formula & space group & case & lab value & method & result \\
\hline
UAuSi & P-6m2, no. 187 & - & - & r²SCAN & abs. cross section per particle volume (small sphere in water, 400–700 nm) 16 μm²/μm³; abs. cross section per particle volume (small sphere in water, 700–1350 nm) 5.4 μm²/μm³ \\
tetragonal Bi2OS2(001) on top of cubic Si(100), fit 3 & - & - & - & r²SCAN+rVV10 with HSE06 band edges & barrier height for holes going from Bi2OS2 to Si -0.893 eV; barrier height for electrons going from Si to Bi2OS2 -1.07 eV \\
La5Ru2In & I4/mcm, no. 140 & - & - & r²SCAN & absorptive part of the interband relative permittivity at 3 eV 14; absorptive part of the interband relative permittivity at 5 eV 5.3 \\
Al5P2AsSb2 & R3m, no. 160 & - & - & r²SCAN & V/N 24.4 Å^3/atom \\
Mn3TiSe6 & R3 & - & - & r²SCAN & magnetization 0.71 T; spin polarisation P(EF) 100 % \\
La2RhPdAs2O2 & P-4m2, no. 115 & - & - & r²SCAN & real relative permittivity (n² − k²) at 633 nm 9.4; imaginary part of the dielectric constant at a wavelength of 633 nm 3.5 \\
SrSi(PO4)2 & C2/m, no. 12 & - & - & r²SCAN shifted to the HSE06 gap & refractive index at 589 nm for light polarized along a 1.63; refractive index nb at 589 nm 1.63; refractive index n for 589 nm light polarised normal to (001) 1.66 \\
PbTiF6 & R-3m, no. 166 & - & - & r²SCAN+SOC & SOC-induced valence-band spin splitting 0.00 meV; coefficient α of the SOC-induced valence-band spin splitting 0.00 eV Å; CB split-off energy 0.15 eV; energy separation of the spin-split conduction bands 0.00 meV; linear spin-splitting coefficient of the conduction band 0.00 eV Å \\
NiSbTe & P21/c, no. 14 & - & - & r²SCAN & maximum ρλ over the transport axes 20.9 ×10⁻¹⁶ Ω m² \\
LaBiMn2O6 & Pmc21 & - & - & r²SCAN+U & energy above hull (E_hull) 21 meV/atom; ρ 7.49 g cm⁻³; formation energy E_f calculated with spin–orbit coupling (SOC) -2.288 eV/atom \\
Hf10RuSb5 & I422 & - & - & r²SCAN & theoretical energy gap including spin-orbit interaction 0.00 eV \\
Cu2CoO3 & Pmmn, no. 59 & - & - & HSE & ε_inf 5.38; refraction index 2.32; birefringence δ 0.403; normal-incidence reflectance below the band gap 0.158; electronic polarisability 8.62 Å³ per formula unit \\
La3YS4 & C2/m & - & - & r²SCAN & V/N 24.4 Å^3/atom \\
P4/mmm Ba2Nb5O9(001) on P-6m2 LiPd(10-10) & - & - & - & r²SCAN+rVV10 & work per unit area to separate the interface into two free surfaces 1.90 J/m²; minimum atom–atom distance between film and substrate 1.86 Å; contact potential difference (CPD) -0.17 eV \\
La2FeAgN & P4/mmm, no. 123 & - & - & r²SCAN & abs. cross section per particle volume (small sphere in water, 400–700 nm) 22 μm²/μm³; abs. cross section per particle volume (small sphere in water, 700–1350 nm) 8.6 μm²/μm³ \\
Cs2NpTa3O12 & R-3m, no. 166 & - & - & r²SCAN & conduction-band density-of-states effective mass 38 mₑ; effective conduction band density of states (300 K) 5.8e+21 per cm³; energy offset of the second conduction band from the first 0.56 eV; effective mass (holes) 2.8 mₑ; density of states effective mass of holes 11 mₑ; effective DOS Nv (T = 300 K) 9.4e+20 per cm³ \\
NbC6 & R-3m, no. 166 & - & - & r²SCAN & shear modulus μ 171 GPa; elastic modulus (E) 419 GPa \\
Ti2Sn & P-62m & - & - & r²SCAN & density of states within about 0.2 eV of the Fermi energy 1.129 states/eV per atom; intraband plasma frequency ωp (isotropic average) 2.166 eV; Drude ħω_p (ab-plane component) 2.271 eV; Drude ħω_p (c-axis component) 1.939 eV; (ρλ)_avg over directions 20.32 10⁻¹⁶ Ω m²; resistivity–mean free path product in the basal plane 19.07 10⁻¹⁶ Ω m² \\
Cu5Ge4 & C2 & - & - & r²SCAN & mean net atomic charge of Cu from Bader analysis -0.02 e; mean net atomic charge of Ge from Bader analysis 0.03 e \\
Sr2Ta2O7 & Cmc21, no. 36 & ε_[010] = -0.75%, uniaxial & - & GGA-PBEsol & CBM effective mass 0.69 mₑ \\
α-AuSe & - & - & - & HSE06+SOC & intrinsic electron or hole concentration at room temperature 1.9e+20 per cm³; intrinsic electron or hole concentration at 600 K 2e+20 per cm³; intrinsic electron or hole concentration at 900 K 2.3e+20 per cm³ \\
KBa2TcO6 & P21/c, no. 14 & - & - & r²SCAN & electric field gradient (EFG) Vzz at potassium nuclei 0.94 ×10²¹ V/m²; (Vxx − Vyy)/Vzz at the K site 0.54; K quadrupolar coupling constant CQ (absolute value) 1.37 MHz; highest-frequency K NQR line 0.716 MHz; electric field gradient (EFG) Vzz at barium nuclei -6.63 ×10²¹ V/m²; (Vxx − Vyy)/Vzz at the Ba site 0.06 \\
Co2Al2Si & P-3m1, no. 164 & ε_[0001] = -2%, uniaxial & - & r²SCAN & density of states within about 0.2 eV of the Fermi energy 0.586 states/eV per atom; ΔE vs. the undeformed cell 4.899 meV/atom; uniaxial stress σ (positive in tension) -6.303 GPa \\
ScCo5 & P6/mmm, no. 191 & - & - & r²SCAN & magnetic moment per atom 1.31 Bohr magnetons per atom \\
SiSn & Fm-3m, no. 225 & - & - & r²SCAN & ρ 5.495 g cm⁻³; mean nearest-neighbour (NN) spacing 2.810 Å; a 5.619 Å; minimum distance from Sn to any other atom 2.810 Å \\
EuTaO4 & P2/c, no. 13 & at T = 300 K & - & r²SCAN & a-axis κph within one 100 nm crystallite 5.1 W m-1 K-1; intragranular κ_lat along the b axis (grain size 100 nm) 3.9 W m-1 K-1; c-axis lattice thermal conductivity of a single 100 nm grain 5.6 W m-1 K-1 \\
rhombohedral KErTe2(10-11)/orthorhombic Ca2GeO4(100) & - & - & - & r²SCAN+rVV10 & work per unit area to separate the interface into two free surfaces 0.618 J/m²; minimum atom–atom distance between film and substrate 2.59 Å; interface dipole 0.190 eV \\
high-temperature hexagonal BaAl2O4 & - & ε_[1-100] = -0.75%, uniaxial & BaAl2O4 (P63): optical gap = 6.5 eV (roughly, at 10 K, by ultraviolet excitation spectroscopy, on a powder) & B3LYP+SOC & theoretical bandgap energy 5.91 eV \\
CaCd2Sb2 & P-3m1, no. 164 & - & - & HSE & theoretical min. direct gap 0.87 eV; theoretical energy gap including spin-orbit interaction 0.56 eV \\
LaLuCo2Si2 & Imma, no. 74 & ε_[100] = -2.4%, uniaxial & - & GGA-PBEsol & V/N 17.7 Å^3/atom \\
Cd4TeSe3 & Pmm2, no. 25 & indium substituting for cadmium (In_Cd), Wyckoff 1a (0, 0, 0), at the chemical potential limit that most favors the defect & - & r²SCAN+rVV10 with HSE06 band edges & formation energy in the +1 charge state with the Fermi level at the valence band maximum -0.95 eV; formation energy in the 0 charge state with the Fermi level at the valence band maximum 0.32 eV \\
Ca5CoO6 & C2/m, no. 12 & at T = 300 K & - & r²SCAN+U & median free path of the heat carriers 22 nm; median group speed of heat-conducting phonon modes 4.2 km/s; median relaxation time τ of the heat carriers 4.4 ps \\